Calculated properties

According to DFT-r2SCAN, KVO2(SeO3) in P2_1/c has a density of 2.83 g/cc, a formation energy ΔE_cp relative to the most competing phases of 17 meV atom⁻¹ and a cohesive energy (E_coh) of 4.65 eV atom⁻¹. At the DFT-r2SCAN level, SrPdBi in Pnma shows a density of 8.43 g/cc, a cohesive energy (E_coh) of 3.55 eV atom⁻¹ and a N(E_F) of 0.57 per eV per atom. According to r2SCAN+rVV10, LiInI in C2/m has a net magnetization of 0.00 Bohr magnetons per atom. According to a learned potential, harmonic, on a structure that the potential relaxed and DFT didn't, SnGeS3 in Ima2 has a lowest Γ-point optical phonon frequency from a machine-learned potential (negative if imaginary) of 42 cm⁻¹, an ω_max(Γ) (MLIP, no LO-TO splitting) of 426 cm⁻¹, a lowest vibrational wavenumber among modes that double the unit cell (machine-learned force field, negative when imaginary) of -30 cm⁻¹, a largest imaginary phonon frequency from a machine-learning potential (given as negative, 0 if none) of -30 cm⁻¹ and a highest phonon frequency from a machine-learned interatomic potential of 455 cm⁻¹. When SnGeS3 (P21/c) is measured, the highest zone-centre phonon is 432 cm⁻¹ (single crystal, 4.2 K, unpolarised Raman scattering). At the DFT-PBEsol level, TiTaW2 in P4mm shows a bulk elastic modulus of 220 GPa. At the DFT-r2SCAN level, UPtAs in P6_3/mmc shows an energy released on reaction with ice of 1.89 eV per molecule. At the DFT-PBEsol level, Hf2N2S in P-3m1 (P = 3 GPa) shows a lowest ω_opt(Γ) (< 0 if imaginary) of 122.2 cm⁻¹ and a c-axis κ_lat at 300 K of 10.12 W m-1 K-1. At the DFT-PBEsol level, B1 titanium carbide shows a density of states N(E) averaged over approximately E_F ± 0.2 eV of 0.150 states/eV per atom, an average v_F of 5.642 10⁵ m/s, a modulus of rigidity (Hill average) of 188.0 GPa, an E_Hill of 456.7 GPa, a second-order elastic constant C11 of 555.6 GPa and a second-order elastic constant C12 of 122.1 GPa. In the lab, it shows a shear modulus of 182 GPa (cubic, polycrystal, 293 K, isotropic average from single-crystal data), a Young's modulus of 450 GPa, a C11 of 515 GPa and a C12 of 113 GPa (NaCl structure). At the DFT-PBE level, Na4CoO4 in P-1 shows a density of 2.81 g/cc, a formation energy ΔE_cp relative to the most competing phases of -53 meV atom⁻¹ and a cohesive energy (E_coh) of 3.74 eV atom⁻¹. Experiment gives it a density of 2.87 g/cm³ (triclinic, directly measured, not X-ray density). According to DFT-r2SCAN, Ca4Al4Si4H3 in P3m1 has an E_form of -0.46 eV atom⁻¹. At the DFT-r2SCAN level, a free-standing 2D crystal of 3R-MoSSe (N = 2 layers) shows a calculated band gap of 0.94 eV. Measurements on MoSSe (P3m1) find an optical gap of 1.68 eV (film, 1 layer, photoluminescence). At the WC level, LuCdGe in P6_3mc (remark: doubtful: it includes the strain energy of another functional's geometry) shows an E_form of -0.40 eV atom⁻¹. At the DFT-r2SCAN level, Al2ReO6 in P-31m shows a modulus of elasticity in shear of 171 GPa and a Young's modulus of 424 GPa. According to r2SCAN+rVV10, Cs3Cu2Br2Cl3 in R32 has a cell volume per atom of 31.9 Å³ per atom. At the r2SCAN+U+rVV10 level, CuFeCl6 in R3 shows a cell volume per atom of 22.3 Å³ per atom. At the DFT-PBEsol level, a Ga(Cd) center in defect chalcopyrite cadmium indium telluride in I-4 (1/5 substitution) (remark: doubtful) shows a substitution energy E_sub of 0.69 eV. According to PET-MAD-S 1.6 (machine-learned potential), NaSrSb in P-62m has an E_form of -1.05 eV atom⁻¹. At the r2SCAN+rVV10 level, TlHgSbTe3 in R-3m shows a cell volume per atom of 34.1 Å³ per atom. At the PBE+D3(BJ) level, a free-standing 2D crystal of SnZnSe2 in R3m (N = 3 layers) shows a cleavage energy of 0.44 J m⁻². At the DFT-PBEsol level, TaNbN2 in P-6m2 shows a density of states N(E) averaged over approximately E_F ± 0.4 eV of 0.097 states/eV per atom. According to DFT-r2SCAN, VCrRh6 in P-6m2 has a max. atomic moment of 2.49 Bohr magnetons, a magnetization of 0.00 T, a magnitude of the spin polarisation of the Fermi-level density of states of 0.0 % and an energetic preference for ferromagnetism over the lowest-lying alternative ordering of -93 meV per magnetic atom. According to DFT-r2SCAN, TlTaF6 in R-3 has an E_form of -3.21 eV atom⁻¹. According to EAM (force field), tungsten (W) (-1% biaxial strain parallel to (111)) has a strain energy of 5.616 meV atom⁻¹ and an average of the two in-plane principal stresses (tension taken as positive) of -5.896 GPa. According to DFT-r2SCAN, Na2AuBi in Cmcm has a density of 7.02 g/cc and a formation energy ΔE_cp relative to the most competing phases of -33 meV atom⁻¹.